Calculated properties

Q: What does HLE17 give for Ca2 F6 Mg1 [P-31m] (under uniaxial strain of +3% in the [0001] direction)?
A: The calculated Eg^dir is 8.951 eV.

Q: What does HSE give for Cu2 In1 O4 Sc1 [P2/m]?
A: The calculated Eg^dir is 2.849 eV.

Q: What does DD-r2SCANH give for As1 Ga1 O2 S1 [P4mm]?
A: The calculated Eg^dir is 3.011 eV.

Q: What does SCAN+rVV10 give for CdHg2Zn2Se5 [Imm2]?
A: The calculated Eg^dir is 0.157 eV.

Task: estimate the HSE result for Cd5 S1 Se5 Zn1 [R3] (+1% biaxial strain in (0001), no Poisson relaxation).
Answer: calculated Eg^dir 1.715 eV, strain energy 2.056 meV atom⁻¹ and average in-plane stress (σxx + σyy)/2 (tensile > 0) 1.180 GPa

Q: What does HSE give for LiNbO3-type LiTaO3 (-1.6% (10-10) biaxial strain)?
A: The calculated Eg^dir is 5.492 eV.
When unstrained LiTaO3 (R3c) is measured, the smallest direct gap is 4.9 eV (298 K).

Q: What does LDA give for C1 S2 [P4_2/mnm] (under 3 GPa pressure)?
A: The calculated Eg^dir is 2.010 eV.

Q: What does TPSSh give for Cl6 Cs1 Hg1 In1 [P312]?
A: The calculated Eg^dir is 3.822 eV.

Q: What does GGA-PBEsol give for ordered Pb2ZnS1.5Se1.5 [C2/m] (lattice parameters set to Pb4Sn2S3Se3 values)?
A: The calculated Eg^dir is 0.661 eV.

Task: estimate the HSE result for ordered Si0.5Ge0.5O2 [P1] (+1% (100) biaxial strain).
Answer: calculated Eg^dir 6.427 eV

Task: estimate the HSE06+D3(BJ) result for Ag1 O7 S2 Ta1 [Cmcm] (-1.6% (100) biaxial strain).
Answer: calculated Eg^dir 3.544 eV

Q: What does HSE give for As1 K1 Sr1 [P4/nmm] (lattice parameters set to KSrSb values)?
A: The calculated Eg^dir is 1.200 eV, the harmonic mean of the directional hole effective masses is 1.194 mₑ and the median energy of optical excitations is 3.682 eV.

Q: What does HSE give for Li1 Rh1 Sb1 Y1 [F-43m] (lattice parameters set to LiScRhSb values)?
A: The calculated Eg^dir is 1.665 eV.

Task: estimate the vdW-DF3-opt1 result for Ge1 Ir1 Mn1 Ti1 [F-43m] (remark: doubtful: the gap is so narrow that the bands may be crossed or inverted).
Answer: calculated Eg^dir 0.401 eV

Task: estimate the HSE result for Hg1 La1 Mg2 P3 [P6_3/mmc].
Answer: calculated Eg^dir 0.471 eV, harmonic mean of the directional hole effective masses 0.070 mₑ, Voigt–Reuss–Hill shear modulus 35.21 GPa, E_VRH 89.76 GPa, C11 137.5 GPa and C12 50.18 GPa

Task: estimate the HSE result for zinc blende SrO [F-43m] (remark: doubtful: two programs disagree under PBEsol).
Answer: calculated Eg^dir 4.751 eV
In the lab, SrO (NaCl type, Fm-3m) shows a smallest direct gap of 5.79 eV (single crystal, 2 K, direct gap at X point).

Task: estimate the rev-vdW-DF2 result for ordered Sc2Se1.5Te1.5 [R-3m] (-0.75% (0001) biaxial strain) (remark: doubtful: the gap is so narrow that the bands may be crossed or inverted).
Answer: calculated Eg^dir 0.824 eV

Q: What does DD-RSH-CAM give for Al1 In1 O3 [R-3]?
A: The calculated Eg^dir is 6.024 eV.

Q: What does HSE give for InGa4As5 [R3m]?
A: The calculated Eg^dir is 0.795 eV.
When Ga0.8In0.2As (alloy, F-43m) is measured, the band gap is 1.13 eV (film, 300 K, direct, epitaxial single crystal on (100) GaAs, n = 1e17 to 1e18 cm-3, electroreflectance).

Q: What does HISS give for Cu2 Hf1 S2 Te2 Zn1 [Fmm2] (under 4 GPa pressure)?
A: The calculated Eg^dir is 1.752 eV.

Task: estimate the AM05 result for Cd2 Pb1 S3 [P3m1].
Answer: calculated Eg^dir 1.756 eV

Q: What does HISS give for monoclinic wolframite ScNbO4 (under uniaxial strain of +2% in the [001] direction)?
A: The calculated Eg^dir is 6.026 eV, the strain energy is 3.418 meV atom⁻¹ and the uniaxial stress (tension positive) is 4.833 GPa.
In experiments on unstrained ScNbO4 (monoclinic wolframite-type, P2/c), the band gap is 4.8 eV (powder, UV-vis diffuse reflectance).

Task: estimate the HSE result for the (001) facet of Cd1 F6 Zr1 [Fm-3m] (4.2 Å thick film).
Answer: calculated Eg^dir 6.586 eV

Q: What does HSE give for In6PAs5 [P3m1]?
A: The calculated Eg^dir is 0.561 eV.